Calculated properties

| compound | space group | system | measured | theory | mean atomic volume [Å3/atom] |
|---|---|---|---|---|---|
| MgAu6In | P-6m2, #187 | - | - | DFT (LDA) | 17.0 |
| ZnO2 (zinc dioxide) | Pa-3, #205 | under biaxial strain of -0.5% in the (110) plane | - | r2SCAN+D4 | 9.5 |
| V3W5 | Im-3m, #229 | under biaxial strain of +1.5% in the (110) plane | - | r2SCAN+rVV10 | 14.9 |
| AgZnGaSe3 | Cm, #8 | - | - | DFT (PBEsol) | 23.7 |
| Mg2Sn2As3P | C2 | - | - | r2SCAN+rVV10 | 26.7 |
| KLuTe2 | R-3m | - | - | DFT (r2SCAN) | 34.4 |
| Cs2RbPuF6 | Fm-3m, #225 | - | - | DFT (r2SCAN) | 23.9 |
| Cs2Se2Cl | C2/m, #12 | - | - | r2SCAN+rVV10 | 39.5 |
| Cu6SnO8 | Fm-3m | at 3 GPa | - | DFT (r2SCAN) | 12.5 |
| Ti3VRu2Si4 | Amm2, #38 | ε_[010] = -1.5%, uniaxial | - | DFT (r2SCAN) | 14.3 |
| K2CaCl4 | C2/m, #12 | under biaxial strain of -1% in the (010) plane | - | DFT (PBEsol) | 27.8 |
| GeSi2 | P-3m1, #164 | - | - | GFN1-xTB (tight binding) | 22.8 |
| C11H22N2S4 | P21 | - | - | r2SCAN+rVV10 | 9.6 |
| hercynite (ferrous aluminate) | - | - | volume 9.69 Å³/atom (diffraction) | PET-OMATPES (a learned potential that was trained on r2SCAN), at its own relaxed structure and not DFT's | 9.6 |
| C18H4F4N4S4 | P-1, #2 | - | volume 12.15 Å³/atom (93 K, diffraction) | r2SCAN+rVV10 | 11.8 |
| CsTe2O6 | R-3m, #166 | - | volume 15.51 Å³/atom (110 K, diffraction) | DFT (r2SCAN) | 15.8 |
| YCo4Ga | F-43m, #216 | - | - | DFT (r2SCAN) | 14.0 |
| Sc4RuPd2In | R-3m | - | - | DFT (r2SCAN) | 18.6 |
| Y2ScTe2 | P4/mbm, #127 | - | - | r2SCAN+rVV10 | 26.4 |
| LaTe2 | C2/m | -0.75% uniaxial strain along [100] | unstrained LaTe2 (P4/nmm): volume 31.74 Å³/atom (diffraction) | MACE-MPA-0 (machine-learned potential) | 36.7 |
| Ba3GeAlSn2 | Imm2, #44 | ε_[100] = -4.5%, uniaxial | - | PET-OMat-S (machine-learned potential) | 34.8 |
| Zr3GaC4 | Pm-3m, #221 | - | - | DFT (r2SCAN) | 12.7 |
| Hg3CdSe4 | Pmn21, #31 | - | - | r2SCAN+rVV10 | 28.9 |
| ScFeIn5 | P4/mmm, #123 | - | - | DFT (r2SCAN) | 21.8 |
| YCo2Si2 | I4/mmm, #139 | 20 GPa | - | PET-MAD-S 1.6 (machine-learned potential) | 12.9 |
| SrAlAgSn2 | I-4m2, #119 | - | - | DFT (PBEsol) | 25.3 |
| SrPd3Se4 | Pm-3n, #223 | - | - | DFT (r2SCAN) | 22.1 |
| ErMn6Ge6 | P6/mmm, #191 | - | - | DFT (r2SCAN) | 14.4 |
| Cu3NiBr8 | C2/m | - | - | r2SCAN+U+rVV10 | 24.3 |
| W2MoAu2Si5 | Pmmn | - | - | DFT (r2SCAN) | 14.5 |
| AuInO2 | Cmcm | - | - | DFT (r2SCAN) | 14.8 |
| TiCoB2 | P21/c, #14 | - | - | DFT (r2SCAN) | 9.1 |